1. Cu2 O5 Y2 in C2/m, at T = 300 K: DFT (r2SCAN) phonon thermal conductivity 3.2 W/m·K, kL (no isotope scattering) 3.2 W/m·K, κL at 100 nm grain size 2.5 W/m·K, thermal diffusivity of the lattice 1.1 mm²/s, volumetric specific heat at constant volume 2.78 MJ/(m³ K), anharmonic phonon linewidth as a percentage of phonon frequency (weighted by heat capacity) 7.3
2. Y2C electride in R-3m, at 600 K: r2SCAN+rVV10 phonon thermal conductivity 7.9 W/m·K, kL (no isotope scattering) 7.9 W/m·K, κL at 100 nm grain size 5.5 W/m·K, thermal diffusivity of the lattice 4.5 mm²/s, volumetric specific heat at constant volume 1.75 MJ/(m³ K), anharmonic phonon linewidth as a percentage of phonon frequency (weighted by heat capacity) 4.8
3. Ba1 O5 Sr2 Ti1 in Immm, at T = 300 K: DFT (r2SCAN) a-axis lattice thermal conductivity 4.7 W/m·K, κ_lat (b axis) 3.0 W/m·K, κL along c 2.5 W/m·K
4. Ag2 Cd1 Se1 Si1 Te3 in Cm, at T = 300 K: r2SCAN+rVV10 phonon thermal conductivity 0.55 W/m·K, kL (no isotope scattering) 0.56 W/m·K, κL at 100 nm grain size 0.44 W/m·K, thermal diffusivity of the lattice 0.41 mm²/s, volumetric specific heat at constant volume 1.34 MJ/(m³ K), anharmonic phonon linewidth as a percentage of phonon frequency (weighted by heat capacity) 7.0
5. CrBO3 in R-3c, at 300 K: r2SCAN+U a-axis lattice thermal conductivity 51 W/m·K, κ_lat (b axis) 51 W/m·K, κL along c 46 W/m·K
6. As1 Ca1 P1 in Pm, at T = 600 K: DFT (r2SCAN) phonon thermal conductivity 2.1 W/m·K, kL (no isotope scattering) 2.1 W/m·K, κL at 100 nm grain size 1.7 W/m·K, thermal diffusivity of the lattice 1.1 mm²/s, volumetric specific heat at constant volume 1.87 MJ/(m³ K), anharmonic phonon linewidth as a percentage of phonon frequency (weighted by heat capacity) 3.7
7. Ce1 Hf7 O16 in P1, at T = 300 K: DFT (r2SCAN) a-axis lattice thermal conductivity 6.1 W/m·K, κ_lat (b axis) 6.2 W/m·K, κL along c 5.9 W/m·K
8. Gd1 K1 Te2 in R-3m, at T = 300 K: r2SCAN+rVV10 phonon thermal conductivity 3.2 W/m·K, kL (no isotope scattering) 3.3 W/m·K, κL at 100 nm grain size 2.5 W/m·K, thermal diffusivity of the lattice 2.8 mm²/s, volumetric specific heat at constant volume 1.14 MJ/(m³ K), anharmonic phonon linewidth as a percentage of phonon frequency (weighted by heat capacity) 1.4
9. F1 O10 Rb2 Sc1 Si4 in I4/m, at T = 600 K: DFT (r2SCAN) a-axis lattice thermal conductivity 1.3 W/m·K, κ_lat (b axis) 1.3 W/m·K, κL along c 1.5 W/m·K
10. As2 Co2 Cu1 O8 in P-1, at T = 300 K: r2SCAN+U a-axis lattice thermal conductivity 9.0 W/m·K, κ_lat (b axis) 7.7 W/m·K, κL along c 6.5 W/m·K
11. Ag2 Mg1 S4 Si1 in I-4, at T = 300 K: DFT (r2SCAN) phonon thermal conductivity 0.70 W/m·K, kL (no isotope scattering) 0.71 W/m·K, κL at 100 nm grain size 0.63 W/m·K, thermal diffusivity of the lattice 0.42 mm²/s, volumetric specific heat at constant volume 1.68 MJ/(m³ K), anharmonic phonon linewidth as a percentage of phonon frequency (weighted by heat capacity) 4.8
12. Ba1 Bi1 O6 Sb1 in P-31c, at T = 300 K: DFT (r2SCAN) phonon thermal conductivity 4.9 W/m·K, kL (no isotope scattering) 4.9 W/m·K, κL at 100 nm grain size 3.5 W/m·K, thermal diffusivity of the lattice 2.5 mm²/s, volumetric specific heat at constant volume 1.94 MJ/(m³ K), anharmonic phonon linewidth as a percentage of phonon frequency (weighted by heat capacity) 1.2
13. Sb1 Se3 V1 in Pnma, at T = 600 K: r2SCAN+rVV10 a-axis lattice thermal conductivity 0.78 W/m·K, κ_lat (b axis) 2.7 W/m·K, κL along c 0.47 W/m·K
14. BaBi2O6 in P-31m, at 600 K: DFT (r2SCAN) phonon thermal conductivity 2.1 W/m·K, kL (no isotope scattering) 2.1 W/m·K, κL at 100 nm grain size 1.8 W/m·K, thermal diffusivity of the lattice 0.94 mm²/s, volumetric specific heat at constant volume 2.23 MJ/(m³ K), anharmonic phonon linewidth as a percentage of phonon frequency (weighted by heat capacity) 3.4
15. ZnS in P3m1, at 300 K: DFT (r2SCAN) phonon thermal conductivity 26 W/m·K, kL (no isotope scattering) 28 W/m·K, κL at 100 nm grain size 8.8 W/m·K, thermal diffusivity of the lattice 13 mm²/s, volumetric specific heat at constant volume 1.91 MJ/(m³ K), anharmonic phonon linewidth as a percentage of phonon frequency (weighted by heat capacity) 1.8; vs experimental value: ZnS (cubic, F-43m): thermal conductivity 27 W/(m K) (single crystal, undoped)
16. BaPr2PdO5 in P4/mbm, at 600 K: DFT (r2SCAN) phonon thermal conductivity 1.6 W/m·K, kL (no isotope scattering) 1.6 W/m·K, κL at 100 nm grain size 1.5 W/m·K, thermal diffusivity of the lattice 0.61 mm²/s, volumetric specific heat at constant volume 2.57 MJ/(m³ K), anharmonic phonon linewidth as a percentage of phonon frequency (weighted by heat capacity) 6.7
17. BiInS in C2/m, at 300 K: r2SCAN+rVV10 a-axis lattice thermal conductivity 1.3 W/m·K, κ_lat (b axis) 6.2 W/m·K, κL along c 2.0 W/m·K
18. Zn2Fe3CrO8 in R-3m, at 300 K: r2SCAN+U phonon thermal conductivity 22 W/m·K, kL (no isotope scattering) 22 W/m·K, κL at 100 nm grain size 9.0 W/m·K, thermal diffusivity of the lattice 7.4 mm²/s, volumetric specific heat at constant volume 2.98 MJ/(m³ K), anharmonic phonon linewidth as a percentage of phonon frequency (weighted by heat capacity) 1.4
19. Be1 Ge1 N2 in Pna2_1, at T = 600 K: DFT (r2SCAN) phonon thermal conductivity 24 W/m·K, kL (no isotope scattering) 26 W/m·K, κL at 100 nm grain size 13 W/m·K, thermal diffusivity of the lattice 6.3 mm²/s, volumetric specific heat at constant volume 3.86 MJ/(m³ K), anharmonic phonon linewidth as a percentage of phonon frequency (weighted by heat capacity) 0.72
20. yttrium orthoscandate in R-3, at T = 600 K: DFT (r2SCAN) phonon thermal conductivity 4.7 W/m·K, kL (no isotope scattering) 4.7 W/m·K, κL at 100 nm grain size 3.4 W/m·K, thermal diffusivity of the lattice 1.6 mm²/s, volumetric specific heat at constant volume 2.98 MJ/(m³ K), anharmonic phonon linewidth as a percentage of phonon frequency (weighted by heat capacity) 3.8
21. pyrochlore indium pyrosilicate, at T = 300 K: DFT (r2SCAN) phonon thermal conductivity 4.1 W/m·K, kL (no isotope scattering) 4.1 W/m·K, κL at 100 nm grain size 3.4 W/m·K, thermal diffusivity of the lattice 1.4 mm²/s, volumetric specific heat at constant volume 2.93 MJ/(m³ K), anharmonic phonon linewidth as a percentage of phonon frequency (weighted by heat capacity) 3.5
22. Ag1 Ca1 F4 in I4/mcm, at T = 300 K: DFT (r2SCAN) a-axis lattice thermal conductivity 3.7 W/m·K, κ_lat (b axis) 3.7 W/m·K, κL along c 4.7 W/m·K
23. Ba3 Mg1 Si2 in Ibam, at T = 300 K: DFT (r2SCAN) a-axis lattice thermal conductivity 1.3 W/m·K, κ_lat (b axis) 1.4 W/m·K, κL along c 1.7 W/m·K
24. Y3Cu3Sb4 in I-43d, at 300 K: DFT (r2SCAN) phonon thermal conductivity 2.5 W/m·K, kL (no isotope scattering) 2.5 W/m·K, κL at 100 nm grain size 1.9 W/m·K, thermal diffusivity of the lattice 1.4 mm²/s, volumetric specific heat at constant volume 1.82 MJ/(m³ K), anharmonic phonon linewidth as a percentage of phonon frequency (weighted by heat capacity) 1.0; vs experimental value: thermal conductivity 3.8 W/(m K) (300 K, less the electrons' part)